According to r²SCAN0, marcasite-type CrSb2 has a spin moment of Cr of 3.60 μB. In the lab, it shows an ordered moment of 1.94 μB (marcasite, for Cr, neutron diffraction). According to vdW-DF-cx, CrSi in P213 has a spin moment of Cr of 0.00 μB. According to r²SCAN, L12 CrPt3 in Pm-3m has a spin moment of Cr of 3.25 μB and a spin moment of Pt of 0.00 μB. As measured, it has an ordered moment of 2.88 μB (for Cr, polarized neutron diffraction) and an ordered moment of 0.27 μB (Cu3Au type, for Pt, ordered state).